Crystal, Symmetry, Case, Functional, Remark, Result, observed
Au2SiSb, R-3m, -, r²SCAN, -, avg. Bader vol. (Au) 22.5 Å3; avg. Bader vol. (Si) 13.2 Å3; avg. Bader vol. (Sb) 22.4 Å3, -
Ti4ZnAl5, P4/m, -, r²SCAN, -, Zn quadrupolar coupling magnitude 9.16 MHz; highest pure quadrupole resonance frequency of zinc 2.75 MHz, -
monoclinic MgCd2Zn2O5, Cm, -, GGA-PBEsol, -, formation energy -1.50 eV per atom, -
Cu2O(SO4), C2/m, "(001) surface, ending in O over S, from the bulk band edges", r²SCAN, -, surface EA 7.20 eV, -
Sr2Mn2O5, Pbam, (010) surface, r²SCAN, -, cation-site NH3 adsorption energy -0.79 eV, -
Sc4MgRu, P4/mmm, 99Ru Mössbauer spectrum, r²SCAN, -, ruthenium isomer shift referenced to metallic ruthenium -0.07 mm/s; Mössbauer quadrupole coupling of ruthenium 0.18 mm/s; principal EFG component Vzz at the Ru site 2.30 ×10²¹ V/m²; EFG asymmetry (Ru) 0.00, -
monoclinic zinc metagermanate, C2/c, -, r²SCAN, -, one-dimensional rms displacement of Zn atoms at 0 K 0.043 angstrom; one-dimensional rms displacement of Ge atoms at 0 K 0.035 angstrom; one-dimensional rms displacement of O atoms at 0 K 0.055 angstrom, -
monoclinic TlBaSrCa2Cu3O9, Pm, -, r²SCAN, -, volume per atom 13.2 Å3/atom, -
orthorhombic CuAu8Sn2, Immm, -, r²SCAN, -, absorption cross section per unit volume of a small sphere in water from 400 to 700 nm 18 μm²/μm³; absorption cross section per unit volume of a small sphere in water from 700 to 1350 nm 2.5 μm²/μm³, -
orthorhombic Mg4AuSn, Pnma, -, r²SCAN, -, Fermi-level density of states g(EF) in the presence of SOC 0.34 per eV per atom, -
(010) monoclinic HfNb3C2N2 surface, Cm, 4.6 Å film, GGA-PBEsol, -, D(E) averaged from about 0.2 eV below to about 0.2 eV above EF 0.709 states/eV per atom, -
MgRuCo2C, P4/mmm, "+3% biaxial strain in the (001) plane, other dimensions held", GGA-PBEsol, -, "D(E) averaged from about 0.2 eV below to about 0.2 eV above EF 0.977 states/eV per atom; spin polarization P close to the Fermi level -74.12 %; largest single-site spin moment (m_max) 0.951 μB; E_MCA (positive: easy axis, negative: easy plane) -0.087 meV/atom; magnetocrystalline anisotropy constant K (K > 0 for an easy axis) -1.159 MJ/m³; orbital magnetic moment of the most magnetic element 0.024 μB", -
Ba3BiSnO4, P-1, -, r²SCAN, -, volume per atom 27.2 Å3/atom, -
GeSe2O6, P21/c, +1% biaxial strain in the (100) plane, HSE06+BSE, -, exciton binding energy (lowest direct state) 0.836 eV; energy of the first bright exciton 5.028 eV; index of refraction at 589 nm (excitons included) 1.952, -
tetragonal Fe2Pt, I4/mmm, -, r²SCAN, -, maximum on-site magnetic moment 3.20 μB; Js 0.00 T; magnitude of the spin polarization at the Fermi level 0.00 %; energetic preference for ferromagnetism over the lowest-lying alternative ordering -15.7 meV per magnetic atom, -
rhombohedral Ga4B6O15, R3, -, r²SCAN, -, Pugh's ratio B/G 1.67; longitudinal sound velocity vL 6.98 km/s; shear-wave speed cs 4.03 km/s; average acoustic velocity 4.47 km/s; θD 605 K; lower limit of lattice thermal conductivity 1.7 W m-1 K-1, -
KPuVO5, C2/c, -, r2SCAN+U, -, principal EFG component Vzz at the K site -2.49 ×10²¹ V/m²; EFG asymmetry (K) 0.90; K quadrupolar coupling magnitude 3.62 MHz; highest pure quadrupole resonance frequency of potassium 2.04 MHz; principal EFG component Vzz at the V site 1.03 ×10²¹ V/m²; EFG asymmetry (V) 0.61, -
La3S4, I-43d, -, GGA-PBE, -, magnetization M 0.00 μ_B/atom, -
tetragonal V2Ru5Rh, I4/mmm, -, r²SCAN, -, "ε″ (interband, 3 eV) 26; ε″ (interband, 5 eV) 7.7", -
inverse spinel zinc orthostannate, P4_122, "F atom occupying an O lattice site (F_O), site 8d at 0.01 0.26 0.76, in the growth that favours it most", r2SCAN with HSE06 band edges, -, formation energy ΔEf with the Fermi level at the center of the bandgap -0.91 eV, -
tetragonal magnesium metagermanate, P4mm, -, GW (G0W0@PBE), -, calculated electronic band gap 3.69 eV, "MgGeO3 (Pbca): optical gap 5.68 eV (polycrystal, 295 K, diffuse reflectance)"
orthorhombic Ba2AlSbSe5, Cmc2_1, -, r2SCAN and r2SCAN+rVV10, -, highest polar LO phonon frequency 393 1/cm, -
rhombohedral Ba3SrMg8, R3m, -, r²SCAN, -, width of the hyperbolic frequency range 0.00 eV; average interband ε₂ between 800 and 2500 nm 41, -
"Im-3m Li(110)/P-62m TaN(11-20), fit 3", -, -, r2SCAN+rVV10, -, smallest cross-interface atomic separation 1.92 angstrom, -
P4/mmm TiAl(101)/I-42d CuGaS2(103), -, -, r2SCAN+rVV10 with HSE06 band edges, this method failed a lab check: a barrier's change between two metals on one substrate, barrier height ΦBn 1.12 eV; barrier height ΦBp 1.07 eV, -
(001) monoclinic RhSbAs surface, P2_1/c, -, r²SCAN, -, surface energy per unit area 1.10 J/m^2, -
BaAg2, P6/mmm, -, GGA-PBEsol, doubtful: two programs disagree under PBEsol, refractive index at 193 nm 0.995, -
triclinic Bi14O20(SeO4), P1, -, r2SCAN shifted to the HSE06 gap + spin-orbit coupling, -, long-wavelength index of refraction 2.30; optical permittivity ε_opt 5.27; refractive index at 589 nm 2.41; long-wavelength birefringence 0.014; Δn(589 nm) 0.016; constringence 15, -
orthorhombic La6In5Sn, Cmmm, -, r²SCAN, -, free-carrier plasma energy without interband screening 2.94 eV; minimum unscreened ħω_p over polarizations 2.83 eV; lowest plasmon energy ħω_pl 11.66 eV; localised surface plasmon Q factor (−ε1/ε2) for 633 nm light 0.34; percentage of solar radiation absorbed by an opaque slab 38 %; visible transmittance T_vis at a film thickness of 10 nm 24 %, -
tetragonal Sr2Rh3AuSn4, P-4m2, -, r²SCAN, -, distance between the nearest rhodium and tin atoms 2.60 angstrom; distance between the nearest gold and tin atoms 2.71 angstrom; distance between the nearest strontium and rhodium atoms 3.48 angstrom, -
tetragonal Ni4PdPt3, P4/mmm, -, r²SCAN, -, Js 0.54 T; spin polarization at EF -69 %, -
orthorhombic V3NbW2Ag2, Pmm2, at 3 GPa, HSE12, -, D(E) averaged from about 0.2 eV below to about 0.2 eV above EF 0.652 states/eV per atom, -